Computed values

With r2SCAN+rVV10, we obtain for BaSn$_2$S$_3$ in P2$_1$/m a volume of 26.9 Å³/atom. In the lab, it shows a volume of 26.70 Å³/atom (diffraction).
Calculations on Sc$_3$MoN$_4$ in P-1 with HSE06 yield a volume of 10.8 Å³/atom.
Calculations on Sn$_2$Cd$_2$Se$_3$Te in C2/m (at 0.5 GPa) with PBEsol yield a volume of 25.3 Å³/atom.
With r2SCAN, we obtain for Ag$_2$PoS$_3$ in Cc a volume of 22.9 Å³/atom.
With rVV10, we obtain for Y3Se4 in R-3m a volume of 27.5 Å³/atom.
With r2SCAN, we obtain for Th$_3$In$_5$ in Cmcm a volume of 27.8 Å³/atom.
Calculations on Bi$_2$S$_3$ in R-3m with r2SCAN+rVV10 yield a volume of 26.2 Å³/atom. In experiments on Bi2S3 (Pnma), the volume is 25.36 Å³/atom (diffraction).
Calculations on MgZnSSe in R3m (at 1 GPa) with r2SCAN yield a volume of 22.4 Å³/atom.
Calculations on C11H8CdClN3S in P-1 with r2SCAN+rVV10 yield a volume of 11.6 Å³/atom.
Calculations on CdGa$_4$Sb$_4$Te in R3m with PET-OMAD-S (machine-learned potential) yield a volume of 29.6 Å³/atom.
Calculations on V$_2$W$_3$Ru in I4$_1$/amd with r2SCAN yield a volume of 14.7 Å³/atom.
Calculations on In2TeSe5 in P-3m1 with r2SCAN+rVV10 yield a volume of 26.2 Å³/atom.
With r2SCAN+rVV10, we obtain for Ru2P2S in Pbcn a volume of 15.0 Å³/atom.
Calculations on TaNbWAl in P4/mmm (2 + 2 superlattice) with r2SCAN yield a volume of 16.9 Å³/atom.
With r2SCAN, we obtain for CaPdBi2 in P4/nmm a volume of 26.3 Å³/atom.
Calculations on Ge$_3$SeTe$_2$ in P3m1 (+2.4% biaxial strain in the (0001) plane) with LDA yield a volume of 25.1 Å³/atom.
Calculations on C$_{13}$H$_{14}$O$_5$ in P2$_1$ with r2SCAN+rVV10 yield a volume of 9.4 Å³/atom.
With optB88-vdW, we obtain for InAl3P2Sb2 in R3m (+1.5% biaxial strain in the (0001) plane) a volume of 27.7 Å³/atom.
With r2SCAN, we obtain for Ca$_4$Ag$_2$Ge in R-3m a volume of 27.6 Å³/atom.
Calculations on Ni$_2$RhPt$_3$ in P4/mmm with r2SCAN yield a volume of 13.7 Å³/atom.
Calculations on LiAg$_2$PuO$_4$ in P2/m with r2SCAN+U yield a volume of 14.4 Å³/atom.
Calculations on GaScIn2N4 in Cmmm with HSE06 yield a volume of 11.5 Å³/atom.
Calculations on Mg$_3$Pd$_4$In in I4/mmm with r2SCAN yield a volume of 16.2 Å³/atom.
Calculations on Ca$_2$YbReO$_6$ in P2$_1$/c with r2SCAN yield a volume of 12.7 Å³/atom.